Simulation summary

NaN3 (space group #166), relaxed from R-3m
functional: HSE06
atomic volume: 15 Å^3/atom

ordered Rb0.5K1.5ZnAsH (space group #6)
functional: LDA
atomic volume: 24 Å^3/atom

NaLiCd2Al2F12 (space group P312)
functional: r²SCAN+rVV10
atomic volume: 12 Å^3/atom

AcSb (space group #225)
functional: r2SCAN
atomic volume: 39 Å^3/atom

V2SrBa2O8 (space group #166)
functional: revPBE0
atomic volume: 16 Å^3/atom

Ba10N5Cl4F (space group R-3m)
functional: r²SCAN+rVV10
atomic volume: 26 Å^3/atom

Y3AuZn2 (space group P4/mmm)
functional: r2SCAN
atomic volume: 23 Å^3/atom

Pb3STeSe (space group #12), -2.4% isotropic strain within the (100) plane
functional: PBEsol
atomic volume: 28 Å^3/atom

paramontroseite VO2 (space group #62), uniaxially strained by -2% along [001]
functional: PBEsol
atomic volume: 10 Å^3/atom
experiment: unstrained VO2 (Pnma): volume = 11.21 Å³/atom (diffraction)

PtTe2 (space group Pnma)
functional: r²SCAN+rVV10
atomic volume: 26 Å^3/atom
experiment: PtTe2 (P-3m1): volume = 24.43 Å³/atom (diffraction)

FeWLa (space group #74)
functional: r2SCAN
atomic volume: 19 Å^3/atom

Cr3MoHf2 (space group #166)
functional: r2SCAN
atomic volume: 16 Å^3/atom

Zn4CrSe5 (space group Cm)
functional: r2SCAN
atomic volume: 23 Å^3/atom

W3S5Se (space group #156)
functional: r²SCAN+D3(BJ)
atomic volume: 18 Å^3/atom

FeMnSi2O6 (space group #15)
functional: r²SCAN+U
atomic volume: 12 Å^3/atom

Ta2K3AsS11 (space group #9)
functional: revPBE
remark: it relaxed far from the starting structure
atomic volume: 31 Å^3/atom
experiment: volume = 24.22 Å³/atom (100 K, diffraction)

ordered In0.25Ga0.75P0.5Sb0.5 (space group #156)
functional: HISS
atomic volume: 25 Å^3/atom

NbWB2 (space group Amm2)
functional: r2SCAN
atomic volume: 11 Å^3/atom

ThK2Cl4IBr (space group #8)
functional: r²SCAN+rVV10+SOC
atomic volume: 34 Å^3/atom

BaAl2HfO6 (space group I-42m)
functional: PBEsol
atomic volume: 11 Å^3/atom

C20H16Cl2O4S2 (space group #2)
functional: r²SCAN+rVV10
atomic volume: 10 Å^3/atom
experiment: volume = 10.71 Å³/atom (150 K, diffraction)

Cu3Mo2O9 (space group Pnma)
functional: r2SCAN
atomic volume: 14 Å^3/atom
experiment: volume = 13.74 Å³/atom (diffraction)

IrMoNbZr (space group #216)
functional: HSE06
atomic volume: 17 Å^3/atom

Cd4Mo (space group #229)
functional: HSE06
atomic volume: 29 Å^3/atom